## SnSr<sub>2</sub>Ge [P2<sub>1</sub>/m, no. 11]
DFT (r2SCAN) results
computed bandgap: 0.00 eV

## MnCaOS [Pnma, no. 62]
DFT (r2SCAN) results
principal component of the electric field gradient at the calcium site: -3.18 ×10²¹ V/m²
asymmetry parameter of the electric field gradient at Ca: 0.70
Ca quadrupolar coupling constant C<sub>Q</sub> (absolute value): 3.14 MHz
highest ν<sub>NQR</sub>(Ca): 0.638 MHz
principal component of the electric field gradient at the manganese site: -7.00 ×10²¹ V/m²
asymmetry parameter of the electric field gradient at Mn: 0.52

## Ga<sub>2</sub>Pt<sub>5</sub>Ba [Immm, no. 71]
DFT (r2SCAN) results
unscreened plasma frequency: 4.20 eV
rms band velocity at the Fermi level: 6.52 ×10⁵ m/s
resistivity–mean free path product (ρλ): 19.6 ×10⁻¹⁶ Ω m²
min. plasma freq.: 3.55 eV
maximum Drude plasma frequency: 4.53 eV
ρλ product along the best axis: 17.3 ×10⁻¹⁶ Ω m²

## AlInZnTe<sub>3</sub>Se [P1, no. 1]
r2SCAN+rVV10 results
incompressibility: 36 GPa

## Rb2Ba(CO3)2 [R-3m]
the Bethe-Salpeter equation for an X-ray absorption spectrum (on r2SCAN's bands) results
BSE absorption cross-section at the first O K-edge peak: 1.97 Mb

## IrRhY<sub>2</sub>Si<sub>2</sub> [Pmc2<sub>1</sub>, no. 26]
DFT (r2SCAN) results
shear elastic modulus: 73.6 GPa
modulus of elasticity: 188 GPa
Poisson's ratio σ: 0.28
mass per unit volume: 8.16 g cm⁻³
bulk modulus −V(∂P/∂V): 140 GPa
universal elastic anisotropy (A<sub>U</sub>): 0.68

## Ba<sub>5</sub>Si [P4/mmm, no. 123]
DFT (r2SCAN) results
E<sub>form</sub>: -0.08 eV/atom

## YPdPt2 [P4/mmm], (212) surface
DFT (LDA) results
specific surface energy: 2.10 J m-2

## Rh(001) on MgO(110)
r2SCAN+rVV10 with HSE06 band edges results
electron barrier height: 3.29 eV

## scottyite (Cu<sub>2</sub>BaSi<sub>2</sub>O<sub>7</sub>)
hybrid DFT (HSE06) results
highest Cu on-site moment magnitude within atom-centered spheres: 0.74 Bohr magnetons
experimental value: ordered moment = 0.16 μB (for Cu, neutron diffraction)

## Ni<sub>2</sub>ScSi<sub>2</sub> [I4/mmm, no. 139]
DFT (r2SCAN) results
superconducting energy gap: 0.020 meV
London penetration depth λ<sub>L</sub>: 45 nm
SC coherence length (ξ): 3500 nm
electronic specific heat coefficient γ including electron-phonon enhancement: 11 mJ/(K² mol of formula units)
sum of the spin-up and spin-down DOS at the Fermi energy: 0.67 per eV per atom
ħΩ_p: 5.1 eV

## VMgAs<sub>2</sub>O<sub>7</sub> [P2<sub>1</sub>/c, no. 14]
r2SCAN+U shifted to the HSE06 gap results
absorption threshold for vertical transitions at α = 1 μm⁻¹: 3.67 eV
computed absorption onset relative to the band gap: 0.06 eV
absorption threshold for vertical transitions at α = 10 μm⁻¹: 4.42 eV
coefficient of direct absorption for 589 nm light: 0.00 per μm
ideal PCE at 0.5 μm absorber thickness (direct transitions only): 0.6 %

## Pt<sub>3</sub>Na<sub>4</sub>O<sub>8</sub> [R-3m, no. 166]
DFT (r2SCAN) results
computed smallest direct gap: 1.41 eV
computed band gap with SOC: 1.46 eV

## Ga<sub>7</sub>Ni<sub>3</sub> [Im-3m, no. 229]
r2SCAN + SOC results
remark: The undoped crystal's own electrons and holes change the coefficient by 10 μV/K or more up to 10²¹ per cm³ at 300 K, up to 10²¹ at 600 K and up to 10²¹ at 900 K, and the second set's often at heavier doping and lower temperature too. Those values, of which some even have their sign reversed, hang on the overlap, and on giving electrons and holes the same relaxation time. HSE06 gives these bands no gap
ratio of electrical conductivity to relaxation time at 300 K without doping: 480 ×10¹⁸ per Ω m s
ratio of electrical conductivity to relaxation time at 600 K without doping: 480 ×10¹⁸ per Ω m s
ratio of electrical conductivity to relaxation time at 900 K without doping: 480 ×10¹⁸ per Ω m s

## Au<sub>3</sub>F<sub>8</sub> [P2<sub>1</sub>/c, no. 14]
r2SCAN+rVV10 results
percentage change in lattice constant a for a volume change of 1%: 0.48
relative change in lattice constant b (%) for a volume expansion of 1%: 0.10
Δc/c<sub>0</sub> in percent at a ΔV/V<sub>0</sub> of 1%: 0.38

## WBiO<sub>4</sub> [Pna2<sub>1</sub>, no. 33]
r2SCAN+U results
energy gain ΔE of the spin-spiral (SS) state vs. the lowest collinear state: 0.0 meV per magnetic atom
spin-spiral rotation angle per unit length: 0 ° per nm
angular deviation δθ from collinearity for the nearest twisted spin pair in the magnetic spiral: 0.00 °
fraction of the spin-twist energy cost canceled by competing exchange interactions: 10 %

## P6<sub>3</sub>/mmc Ru(0001) covered by Pm-3m TbZn(110)
r2SCAN+rVV10 results
ideal work of separation (W<sub>sep</sub>): 3.90 J m-2
shortest film–substrate distance: 2.54 Å
interfacial contact potential: -1.46 eV

## Zn<sub>3</sub>TeS<sub>2</sub> [I2<sub>1</sub>2<sub>1</sub>2<sub>1</sub>, no. 24], +2% isotropic strain within the (001) plane
DFT (r2SCAN) results
E<sub>strain</sub>: 5.850 meV per atom
avg. in-plane stress (+ = tension): 2.255 GPa

## Pt<sub>2</sub>Pd<sub>5</sub>Ti<sub>5</sub> [C2/m, no. 12]
DFT (r2SCAN) results
wavelength at the reflectance minimum: 560 nm
reflectance R(λ<sub>dip</sub>): 52 %

## AlFeLi<sub>4</sub>O<sub>6</sub> [C2, no. 5]
hybrid DFT (HSE06) results
highest Fe on-site moment magnitude within atom-centered spheres: 2.75 Bohr magnetons

## Ag<sub>2</sub>PdMg<sub>3</sub> [P-3m1, no. 164]
DFT (r2SCAN) results
shear elastic modulus: 32.3 GPa
modulus of elasticity: 85.5 GPa
Poisson's ratio σ: 0.32
mass per unit volume: 6.35 g cm⁻³
bulk modulus −V(∂P/∂V): 80.2 GPa
universal elastic anisotropy (A<sub>U</sub>): 2.4

## Ga<sub>5</sub>CoHf [P4/mmm, no. 123]
DFT (r2SCAN) results
incompressibility: 122 GPa

## NiNb<sub>5</sub> [Cmmm, no. 65], under 5 GPa
DFT (r2SCAN) results
remark: without LO-TO splitting
highest optical phonon frequency at Γ: 260 cm-1

## CuAu-ordered AlGaN<sub>2</sub>
r2SCAN + SOC results
spin splitting ΔE<sub>VB</sub>: 0.00 meV
spin-splitting energy ΔE (CB): 0.00 meV